Computed values

| Compound | Space group | Case | Method | Result | experiment |
|---|---|---|---|---|---|
| Ga2Ni | P-3m1 | in the unit cell of NiAl2 | RPBE | DOS near EF (about ±0.2 eV) 0.431 states/eV per atom | - |
| BiSrKF6 | P-6 | - | HSE | net magnetic moment μ 0.00 μB per atom | - |
| hR3-calcium disilicide | - | - | r2SCAN+rVV10 | E_f -0.44 eV atom⁻¹ | CaSi2 (C12, R-3m): formation enthalpy -151 kJ/mol (298 K) |
| Cr2F5 | C2/c | transition: Néel | r2SCAN+U fit to orders | θCW (fit to energies of magnetic configurations) -13 K | Curie-Weiss temperature -95 K (from the magnetic susceptibility) |